Crystal & Space group & Case & Theory & Atomic volume [Å³ per atom] & observed \\
\hline
Li3MgBi2 & I-42d & - & r2SCAN & 25 & - \\
TiWCo6 & P-6m2 & - & EAM (force field) & 12 & - \\
CaGaSiH & P3m1 & - & PET-MAD-S 1.6 (machine-learned potential) & 17 & volume = 17.26 Å³/atom (diffraction) \\
YFe4B8 & Fmmm & - & r2SCAN & 9 & - \\
CuNiO2 & C2/m & - & r²SCAN+U & 9 & - \\
AlAg & R-3m & - & r2SCAN & 16 & - \\
AcRh2Zn2 & I4/mmm & - & PBE & 20 & - \\
BaTeO3 & R3m & - & r2SCAN & 19 & BaTeO3 (P21/m): volume = 18.76 Å³/atom (diffraction) \\
Ta2WOs & Fm-3m & - & r2SCAN & 16 & - \\
Lu2NbO5(OH) & P2 & spin-unpolarized & r2SCAN & 11 & - \\
α-Ti & - & (0001) biaxial strain, ε = -1.2% & PBEsol & 16 & unstrained Ti (P63/mmc): volume = 17.64 Å³/atom (diffraction) \\
ilmenite NaSbO3 & R-3 & - & PBEsol & 13 & volume = 12.92 Å³/atom (diffraction) \\
ScPd2Be3 & P6/mmm & - & PBEsol & 13 & - \\
LaScInN3 & I4mm & - & PET-MAD-S 1.6 (machine-learned potential) & 14 & - \\
YBiV2O8 & I-4m2 & - & r2SCAN & 14 & - \\
TbInTa2O8 & P2 & - & PBEsol & 12 & - \\